| formula | symmetry | case | theory | remark | result | measured |
|---|---|---|---|---|---|---|
| K2Pd(IO3)6 | R-3 | - | r2SCAN | - | principal EFG component Vzz at the K site 1.59 ×10²¹ V/m²; electric field gradient asymmetry η at the potassium nucleus 0.00; magnitude of e²qQ/h at the K site 2.32 MHz; highest K NQR frequency 1.16 MHz; principal EFG component Vzz at the I site -55.7 ×10²¹ V/m²; electric field gradient asymmetry η at the iodine nucleus 0.32 | - |
| alpha-CF4 | C2/c | (001) biaxial strain, ε = +1.5% | HSE06+D3 | - | cell length a 8.646 Å; unit-cell edge length b 4.368 Å; unit cell dimension c 8.387 Å; ρ_calc 2.136 g/cm³; mean nearest-neighbor separation 1.326 Å; shortest C nearest-neighbour distance 1.325 Å | CF4 (C2/c): a = 8.435, b = 4.32, c = 8.48 Å (diffraction, on the paper's own axes) |
| YAsOSe2 | P4/nmm | - | r2SCAN+rVV10 | has imaginary modes | wavenumber of the most imaginary phonon mode -196 cm⁻¹ | - |
| GdNa9Ge4S12 | C2 | - | r2SCAN | - | hull distance 0.0 meV per atom; crystal binding energy relative to isolated atoms 3.70 eV per atom; ρ_calc 2.97 g/cm³ | - |
| 2H-CuYO2 | P6_3/mmc | - | r2SCAN+U+rVV10 | - | shear modulus μ 35 GPa; Young's modulus E 96 GPa | - |
| Pnnm RuSb2(010) on Pnma YCuS2(100) | - | - | r2SCAN+rVV10 | - | work of interfacial separation 0.374 J m⁻²; closest atomic contact across the interface 2.60 Å; interface dipole potential step ΔV 0.257 eV | - |
| Al4GeO8 | C2/m | Ge vacancy, in the growth that favours it most | r2SCAN with HSE06 band edges | further charges may be stable | E_form at the VBM (q = -4) 20.29 eV | - |
| Tl2HSBr | P4mm | - | r2SCAN | - | ρ_calc 6.540 g/cm³; mean nearest-neighbor separation 2.473 Å; cell length a 5.795 Å; unit cell dimension c 3.946 Å; average Br-site bond length (18 nearest neighbors) 3.845 Å | - |
| Be2PN3 | Cmc2_1 | - | MACE-MPA-0 (machine-learned potential) | - | cell volume per atom 7.9 Å^3/atom | - |
| TiZnSr2S5 | Cmc2_1 | - | r2SCAN | - | calculated minimum direct band gap 0.66 eV | - |
| Ti3GaN2 | P6_3/mmc | dilute O_{N} | r2SCAN | with a chemical potential of -3.37 eV for the replaced atom | impurity solution energy relative to its pure element -4.71 eV | - |
| Al2O3 | - | Pd migration by the interstitial mechanism, corundum, charge 0 | HSE06 | r2SCAN's value in the smaller cell, where this and the later corrections are taken, differs from the larger cell's by 0.24 eV; this method missed its lab check | barrier height for (0 0 1) in-plane migration 1.54 eV | - |
| WS2 (0001) with a MgAg (111) overlayer | - | - | r2SCAN+rVV10 | - | closest atomic contact across the interface 2.48 Å; interface dipole potential step ΔV -0.89 eV | - |
| Sn2PtNiTh2 | P-4m2 | - | HSE06 | - | calculated band gap 0.58 eV | - |
| AlLa2N3(010) slab | C2/c | - | r2SCAN | - | γ_surf 1.04 J m⁻² | - |
| Zn3CaS2Se2 | Amm2 | - | DD-PBE0 | - | calculated band gap 2.37 eV | - |